DFT (r2SCAN) predicts that YPtP (No. 187) has an Y-projected ⟨ωph⟩ of 130 cm-1, a Pt-projected ⟨ωph⟩ of 98 cm-1 and a P-projected ⟨ωph⟩ of 278 cm-1.
DFT (r2SCAN) predicts that Mn4Ru2Pd2CoNi3 (No. 107) has a net spin moment of 1.76 μB/atom.
r2SCAN+rVV10 with HSE06 band edges gives Mg(Ga) in zincblende GaSb (optimal growth conditions for forming the defect) a formation energy for EF in the middle of the band gap of 0.36 eV.
r2SCAN+rVV10 gives a-Ge–Sb–Te (38 at.% Ge, 28 at.% Sb and 34 at.% Te) (remark: a learned potential made the glass) a mass density (ρ) of 5.723 g/cm³, a Young's modulus of 34.557 GPa, an average coordination number Z of 3.137, an average bond distance of 2.717 Å and a formation energy per atom (E_form) of 0.090 eV atom⁻¹.
r2SCAN with HSE06's opening gives a-SiO2/largely crystalline HfO2 with a mixed CaO_x–NaO_x layer (50% Ca, 50% Na) (remark: a learned potential made the glass) a computed slab band-gap energy of 4.641 eV.
r2SCAN with HSE06 band edges gives Ni on Mg's site in Mg2CdS3 (Fdd2) (site 8a at 0 0 0) (remark: further charges may be stable) a ZPL energy for electron capture by the +1 charge state of 2.70 eV, a reorganisation energy λ for electron capture by a centre of charge +1 of 0.42 eV, an average phonon energy for electron capture in charge state +1 of 36 meV, a Huang–Rhys factor S (lower bound, electron capture, q = +1) of 11.5, a classical activation energy for non-radiative electron capture by a centre of charge +1 of 3.13 eV and a PL peak position for radiative electron capture by the +1 charge state of 2.28 eV.
DFT (r2SCAN) predicts that the BaPtSi3 (100) surface (No. 107) (film thickness 11.0 Å) has an avg. NN distance rNN of 2.620 Å, a film thickness (nucleus to nucleus) of 9.177 Å and a minimum atomic pair distance r_min of 2.353 Å.
DFT (r2SCAN) predicts that AlSiP (No. 156) has a one-dimensional rms displacement of Al atoms at 298 K of 0.084 Å, a one-dimensional rms displacement of Si atoms at 298 K of 0.078 Å and a one-dimensional rms displacement of P atoms at 298 K of 0.079 Å.
r2SCAN+U ΔSCF, scaled to measurement predicts that Li4Ca3Si2N6 (No. 2) has a predicted lowest Ce³⁺ 4f → 5d excitation energy of 1.61 eV.
DFT (r2SCAN) gives La4Ge3S12 (R3c) a modulus of elasticity in shear of 20.6 GPa, a Young's modulus of 54.6 GPa, a Poisson's ratio of 0.33, a calculated density of 4.26 g/cm³, a B of 52.3 GPa and a universal anisotropic index of 0.32. Experiment gives La4Ge3S12 (R3c) a density of 4.29 g/cm³ (Ge3La4S12 type, directly measured density).
DFT (r2SCAN) predicts that AgHg2InSe4 (No. 121) ((001) biaxial strain, ε = -1%) has a volume of 28.7 Å³ per atom.
GW (G₀W₀@r2SCAN) gives Bi3NiGe2Sb3O18 (No. 150) (start: r²SCAN) a computed band gap Eg of 2.37 eV.
DFT (r2SCAN) gives the WN (20-1) surface (No. 8) (outermost layer N, subsurface N and W) a workfunction of 5.74 eV. When WN (phase not stated) is measured, the work function is 5 eV.
hybrid DFT (HSE06) predicts that Ba3Cd2Sc2As2O5 (No. 139) has a computed smallest valence-to-conduction band separation at the same k-point of 2.05 eV.
DFT (r2SCAN) gives Mn2N (P42/mnm) a bulk modulus B of 124 GPa.
DFT (r2SCAN) gives Ca2Pd3Ge (No. 166) an averaged Ca self-IFC of 69 N/m, an averaged Pd self-IFC of 102 N/m and an averaged Ge self-IFC of 99 N/m.
DFT (r2SCAN) predicts that Sr4O3F2 (C2/m) has a Frohlich constant for electrons of 2.98, a polaron binding energy for electrons of 164 meV, a conduction-band polaron mass of 0.98 m_0 and a mean LO phonon frequency ωLO of 53 meV.
DFT (r2SCAN) predicts that Ba6IrAg2 (No. 14) has a bulk modulus B of 14 GPa.
DFT (r2SCAN) predicts that Re4As6Se3 (No. 160) has a r2SCAN BTE mean free path Λ50 at 50% thermal conductivity accumulation at 300 K of 117.7 nm and a 4-phonon to total scattering rate ratio for heat-carrying modes (phonon BTE, r2SCAN, 300 K) of 1.7 %.
HSE06+D3(BJ) predicts that 3R-TaSe2 (R3m) (at 8 GPa) has a volume of 18.5 Å³ per atom. Experiment gives TaSe2 (P63/mmc) at ambient pressure a volume of 21.58 Å³/atom (diffraction).
DFT (r2SCAN) gives Ca6Zn5Al (No. 65) an electronic DOS at the Fermi energy of 0.60 per eV per atom.
MACE-MPA-0 (machine-learned potential) gives Ni4Cu3Zn (I4/mmm) (-0.8% biaxial strain in the (100) plane) an E_strain of 1.476 meV atom⁻¹ and an average in-plane stress (tensile positive) of -2.597 GPa.
r2SCAN+rVV10 and HSE06 gives K2MnSe2 (No. 72) an εs of 6.9.
DFT (r2SCAN) gives a neutral Th vacancy in ThPb3 (Pm-3m) (Th-rich) an E_f of 1.48 eV.